Simulation summary

Compound  Symmetry  System  Theory  PBEsol equilibrium volume [Å3/atom]  Formation energy calculated with the PBEsol functional [eV/atom]  experimental value
rhombohedral NbBe₃  R3̄m  compare: elements  PBEsol  10.33  -0.226  -
rhombohedral KAsF₆  -  compare: mixture  PBEsol  14.56  -2.459  volume = 14.17 Å³/atom (291 K, diffraction)